Formula & Space group & System & Functional & Formation energy [eV per atom] & experiment \\
\hline
2H-TaS2 & P63/mmc & no spin & r2SCAN+rVV10 & -1.20 & TaS2 (P63/mmc): formation enthalpy = -354 kJ/mol, or -1.223 eV/atom (powder, Kubaschewski's thermochemical tables) \\
InSbSe2 & No. 160 & - & r²SCAN & -0.30 & - \\
Gd2CrO6 & No. 121 & - & r²SCAN & -2.94 & - \\
Rb3AuO & Cmcm & - & r²SCAN & -0.76 & - \\